Calculated properties

monoclinic PbAl<sub>2</sub>Cl<sub>8</sub> [C2/c, #15] by r2SCAN+rVV10 shifted to the HSE06 gap → RI (long-wavelength limit) 1.77, ε<sub>∞</sub> 3.14, refractive index at a wavelength of 589 nm 1.80, zero-frequency electronic birefringence Δn(0) 0.017, optical anisotropy Δn (589 nm) 0.018, Abbe's number 34
F8IK2Rb [No. 119] by r2SCAN shifted to the HSE06 gap+SOC → RI (long-wavelength limit) 1.61, ε<sub>∞</sub> 2.61, refractive index at a wavelength of 589 nm 1.65, zero-frequency electronic birefringence Δn(0) 0.002, optical anisotropy Δn (589 nm) 0.002, Abbe's number 26
monoclinic Tl<sub>3</sub>YPu<sub>2</sub>Te<sub>6</sub> [C2/m, #12] by r2SCAN+rVV10 shifted to the HSE06 gap → RI (long-wavelength limit) 2.95, ε<sub>∞</sub> 8.68, refractive index at a wavelength of 589 nm 3.31, zero-frequency electronic birefringence Δn(0) 0.071, optical anisotropy Δn (589 nm) 0.244, E<sub>onset</sub> (direct absorption, α = 1/μm) 1.58 eV
monoclinic TlGaF<sub>4</sub> [C2/c, #15] by r2SCAN shifted to the HSE06 gap → RI (long-wavelength limit) 1.72, ε<sub>∞</sub> 2.95, refractive index at a wavelength of 589 nm 1.75, zero-frequency electronic birefringence Δn(0) 0.044, optical anisotropy Δn (589 nm) 0.053, Abbe's number 35
orthorhombic BN [Fmm2, #42] by r2SCAN+rVV10 shifted to the HSE06 gap → RI (long-wavelength limit) 1.93, ε<sub>∞</sub> 3.72, refractive index at a wavelength of 589 nm 1.97, zero-frequency electronic birefringence Δn(0) 0.380, optical anisotropy Δn (589 nm) 0.411, Abbe's number 35 [experimental value: BN (F-43m): electronic permittivity = 4.5; BN (hexagonal layered (hBN), P63/mmc): size of the birefringence = 0.9 (single crystal, at 250 nm, optically negative, imaging spectroscopic ellipsometry); BN (phase not stated): refractive index = 2.1 (long-wavelength electronic limit)]
orthorhombic Ca<sub>3</sub>MnO<sub>4</sub> [Pmmm, #47] by r2SCAN+U shifted to the HSE06 gap → RI (long-wavelength limit) 1.88, ε<sub>∞</sub> 3.54, refractive index at a wavelength of 589 nm 1.91, zero-frequency electronic birefringence Δn(0) 0.012, optical anisotropy Δn (589 nm) 0.014, Abbe's number 38
triclinic BiCrGeO<sub>5</sub> [P-1, #2] by r2SCAN+U shifted to the HSE06 gap → RI (long-wavelength limit) 2.16, ε<sub>∞</sub> 4.67, refractive index at a wavelength of 589 nm 2.22, zero-frequency electronic birefringence Δn(0) 0.055, optical anisotropy Δn (589 nm) 0.059, Abbe's number 25
trigonal SbPoCl [P3m1, #156] by r2SCAN+rVV10 shifted to the HSE06 gap → RI (long-wavelength limit) 3.50, ε<sub>∞</sub> 12.3, refractive index at a wavelength of 589 nm 4.45, zero-frequency electronic birefringence Δn(0) 0.369, optical anisotropy Δn (589 nm) 1.125, E<sub>onset</sub> (direct absorption, α = 1/μm) 1.41 eV